Values from experiment

UFe2Si2 (ThCr2Si2 type, I4/mmm, 10 atoms per cell) | experimental | cell volume 148.8 Å³
InTe (TlSe type (B37), I4/mcm, Z = 8) | experimental | cell volume 504.8 Å³
K2Cd(CN)4 (spinel, Fd-3m, 88 atoms per cell) | experimental | cell volume 2097 Å³
CuH6C6Br2N4Cl2 (C2/c, Z = 4, 295 K, diffraction) | experimental | cell volume 1251 Å³
Sm3S4 (Th3P4 type, I-43d, 28 atoms per cell) | experimental | cell volume 624.4 Å³
AgMn2O4 (Fd-3m, 56 atoms per cell) | experimental | cell volume 647.2 Å³
CaCO3 (calcite, R-3c, hexagonal axes, Z = 6, powder, precipitated at 25 C, no additive, XRD) | experimental | cell volume 369.1 Å³
Cs2NaYbCl6 (elpasolite (cubic K2NaAlF6 type), Fm-3m, Z = 4, powder X-ray diffraction) | experimental | cell volume 1217 Å³
CdHg2 (C11b, I4/mmm, 6 atoms per cell) | experimental | cell volume 135.3 Å³
CoFeMnSn (F-43m, 16 atoms per cell, powder XRD) | experimental | cell volume 215.9 Å³
PbI2 (2H, P-3m1, Z = 1) | experimental | cell volume 125.7 Å³
La2Zr2O7 (pyrochlore, Fd-3m, Z = 8, single crystal, X-ray diffraction) | experimental | cell volume 1255 Å³
ZrC (Fm-3m, Z = 4) | experimental | cell volume 103 Å³
Ca3Fe2(SiO4)3 (andradite, Ia-3d, Z = 8) | experimental | cell volume 1754 Å³
BaNi2P2O8 (R-3, hexagonal axes, Z = 3, 173 K, diffraction) | experimental | cell volume 467.1 Å³
Tc2O5F4 (P21/c, 44 atoms per cell, 133 K, diffraction) | experimental | cell volume 634.4 Å³